crystal  symmetry  theory  calculated band gap [eV]  experimental value
Ca$_3$In$_2$P$_4$  Pnnm, No. 58  r2SCAN  1.15  -
zirconium tungstate  P-3m1, No. 164  HSE06  5.03  ZrW2O8 (P213): optical gap = 4.0 eV (at an unstated temperature)